Q: What does DFT (PBE) give for NiSrSi2 in Cmcm, No. 63?
A: The magnetization M is 0.0 Bohr magnetons per atom.

When BiNa (P4/mmm) is measured, the band gap is 0 eV (a metal, no gap).
Q: What does r²SCAN+rVV10 give for BiNa in Pm-3m, No. 221 (no spin)?
A: The theoretical bandgap is 0.0 eV.

Task: estimate the optB88-vdW result for a sheet of ZrS2 (two layers, parallel, S over S).
Answer: adhesion energy between the two layers 0.270 J/m^2

Q: What does DFT (r2SCAN) give for CoLa3N5 in I4/mcm, No. 140?
A: The volume is 15 Å^3/atom.

Q: What does r²SCAN+rVV10 give for Bi4Ba8H2O in I4/mmm, No. 139?
A: The crystallographic density Dx is 6.21 g/cm^3, the energy relative to competing phases is 6 meV/atom and the cohesive energy Ec is 3.73 eV per atom.

Task: estimate the DFT (PBEsol) result for PdSr2SiC6 in P-6m2, No. 187 (wavelength: 800, thickness: 10).
Answer: metric chroma (C*) 24, flat-surface solar absorptance 43 %, daylight transmittance at a film thickness of 10 nm 64 %, width of the photon-energy range with indefinite permittivity 0.51 eV and variation of reflectance R with polarisation at 800 nm 47 points

Task: estimate the r²SCAN+rVV10 result for double perovskite ZnSr2TeO6 in I4/m, No. 87.
Answer: ΔEf -2.3 eV per atom

Task: estimate the DFT (PBE) result for La2O2Te in I4/mmm, No. 139 (remark: doubtful).
Answer: εs 26

Q: What does hybrid DFT (HSE06) give for PdCl2 in Pnnm?
A: The theoretical bandgap is 2.4 eV.

Q: What does r²SCAN, of the electrons alone, at long wavelengths give for PbSe6Br2 in C2/m, No. 12?
A: The birefringence δ is 0.125 and the refractive index (RI) is 2.489.

Task: estimate the r²SCAN+U result for VIn3F6 in P1, No. 1 (remark: the magnetic order is undecided).
Answer: largest site-resolved magnetic moment 1.52 Bohr magnetons, saturation magnetic polarisation Js 0.13 T and energy change from FM to the most stable non-FM ordering 0.0 meV per magnetic atom

Task: estimate the hybrid DFT (HSE06) result for Li4PdBr2 in R-3m.
Answer: theoretical minimum vertical gap between the valence and conduction bands 1.06 eV

Q: What does DFT (r2SCAN) give for TiScCN in R3m, No. 160?
A: The r2SCAN resistivity of a square wire of width 8 nm at 300 K is 94.5 μΩ·cm.

Q: What does r²SCAN+U give for Mo4Li3O8 in C2, No. 5?
A: The crystallographic density Dx is 5.37 g/cm^3 and the energy relative to competing phases is 58 meV/atom.

Q: What does a test of r²SCAN's magnetic order (no splitting calculated) give for RuLaBa2O6 in C2/m, No. 12?
A: The average altermagnetic spin splitting (HSE06) is 0.000 eV.

Task: estimate the DFT (PBEsol) result for MoWTa in P3m1, No. 156.
Answer: ΔEf -0.1 eV per atom

In the lab, UO3 (Pm-3m) shows a volume of 18.06 Å³/atom (diffraction).
Q: What does DFT (r2SCAN) give for UO3 in C2221, No. 20 (no spin)?
A: The volume is 15 Å^3/atom.

Q: What does DFT (PBEsol) give for Mn2Fe2Co in C2/m?
A: The volume is 11 Å^3/atom.

Q: What does DFT-LDA give for a sheet of AuTlI4 in P21/c (2 layers)?
A: The VBM depth below vacuum is 6.0 eV.

Task: estimate the DFT (PBEsol) result for a neutral native Rb interstitial (Rb_i) in TiRb4Se4 in P-43m, No. 215 (36-atom cell, from the pure elements).
Answer: energy of formation 0.9 eV

Q: What does r²SCAN+rVV10 give for Rh3PrB2 in P6/mmm, No. 191?
A: The crystallographic density Dx is 9.71 g/cm^3, the energy relative to competing phases is 8 meV/atom and the total density of states (TDOS) at EF is 0.51 per eV per atom.

Q: What does DFT (PBE) give for CuS in F-43m, No. 216?
A: The magnetization M is 0.0 Bohr magnetons per atom.

Q: What does DFT (r2SCAN) give for TiOI2 in Imm2, No. 44?
A: The mh* along the heaviest direction is 8.70 m_0, the splitting between the top two valence bands at the VBM is 0.58 eV, the minimum energy separation to the next conduction band for states near the CBM is 0.96 eV, the closest approach in energy of the top valence band to the next lower band around the VBM is 0.44 eV and the r2SCAN hole effective mass averaged in the layer plane is 0.51 m_0.

Task: estimate the DFT (PBE) result for MgAuSb in P63mc.
Answer: ΔEf -0.3 eV per atom